Calculated properties

Calculations on I41/amd HfSiO4(110) on P42/mnm MnF2(101) with r²SCAN+rVV10 yield a work per unit area to separate the interface into two free surfaces of 1.24 J m⁻², a minimum distance across the interface d_min of 1.97 Å and an interfacial dipole of 1.67 eV. Calculations on monoclinic Cs₂MgNp₂Se₆ in C2/m, No. 12 with r²SCAN+rVV10 shifted to the HSE06 gap yield a long-wavelength index of refraction of 2.25, an ε_inf of 5.07, an index of refraction at 589 nm of 2.43, a long-wavelength Δn of 0.179, a birefringence at a wavelength of 589 nm of 0.291 and a photon energy hν at the 1 per micron onset of direct absorption of 2.38 eV. With HSE, we obtain for CsCuCdCl6 in P312 a magnitude of the largest Cu magnetic moment within atomic spheres of 0.86 Bohr magnetons and a magnitude of the largest Cl magnetic moment within atomic spheres of 0.15 Bohr magnetons. With rVV10, we obtain for GeBr4 in I-42m (at 4.5 GPa) an electron effective mass m* of 0.64 m0. Calculations on Fr3Lu(PO4)2 in P-3m1 with r²SCAN yield an electron DOS effective mass of 0.38 m0, a N_C (300 K) of 6e+18 cm⁻³, an energy offset of the second conduction band from the first of 0.86 eV, a hole effective mass of 9.8 m0, a density of states effective mass of holes of 20 m0 and a VB effective density of states at 300 K of 2.3e+21 cm⁻³. Calculations on tetragonal AgMg₂Y₃ in P4/mmm, No. 123 with r²SCAN yield a shortest Y–Ag bond length of 3.16 Å and a shortest Y–Mg bond length of 3.26 Å. Calculations on rhombohedral HfO₃Sn in R3m, No. 160 with PET-OMAD-S (machine-learned potential) yield a c44 of 47.82 GPa, a polycrystalline Poisson's ratio ν (Hill average) of 0.311, a polycrystalline longitudinal sound velocity of 4.975 km s⁻¹, a polycrystalline shear wave velocity of 2.606 km s⁻¹ and a Debye characteristic temperature from elastic data of 359.5 K. Calculations on tetragonal Ag₄Ba₂Ge₃In in P4̄m2, No. 115 with r²SCAN yield an absorptive part of the interband relative permittivity at 0.5 eV of 69, an absorptive part of the interband relative permittivity at 0.75 eV of 36, an absorptive part of the interband relative permittivity at 1 eV of 26, an absorptive part of the interband relative permittivity at 1.25 eV of 21, an absorptive part of the interband relative permittivity at 1.5 eV of 14 and an absorptive part of the interband relative permittivity at 2 eV of 8.2. With r²SCAN with HSE06 band edges, we obtain for Bi on Pd's site in BiCuPdSe3 in P212121 an unpaired electron number in the q = 0 state of 1 and an unpaired electron number in the q = -1 state of 0.00. With HSE06 with spin–orbit coupling, we obtain for the InP/In₀.₂₅Al₀.₁₂₅Ga₀.₆₂₅As heterojunction grown on InP(110) a conduction band offset of the second layer with respect to the first layer of -0.188 eV, a valence band offset of the first layer with respect to the second layer of -0.455 eV, a calculated energy gap of the first layer of 1.384 eV and a calculated energy gap of the second layer of 0.741 eV. Calculations on the N_Te defect in monoclinic Na₃NdSc₂Te₆ in C2/m, No. 12 (site 8j at 0.25 0.18 0.27) with DD-RSH-CAM (remark: 4f levels left out) yield an ε(0/1−) − E_v of 0.02 eV and an E_c − ε(0/1−) of 1.79 eV. Calculations on B-Ta2O5 in C2/c with r²SCAN0 yield a calculated direct band gap of 5.925 eV. When Ta2O5 (Amm2) is measured, the band gap is 4.0 eV (powder, diffuse reflectance). Calculations on cubic AuCuGaSc in F4̄3m, No. 216 with r²SCAN yield a 4s orbital population per Ga atom (occupied states) of 1.3, a centroid of the occupied Ga 4s PDOS (E_F = 0) of -6.97 eV, a 4p orbital population per Ga atom (occupied states) of 2.8 and a centroid of the occupied Ga 4p PDOS (E_F = 0) of -3.32 eV. With HSEsol, we obtain for cubic Lu₂MgS₄ in Fd3̄m, No. 227 a ΔE_f of -2.10 eV per atom. With HSE, we obtain for monoclinic O₇Si₂Ti₂ in C2/m, No. 12 a calculated band gap of 3.16 eV. With LAK, we obtain for orthorhombic Ga₂O₂Ti₅Zr in Amm2, No. 38 a N(E) within ~0.2 eV of E_F of 0.589 states/eV per atom.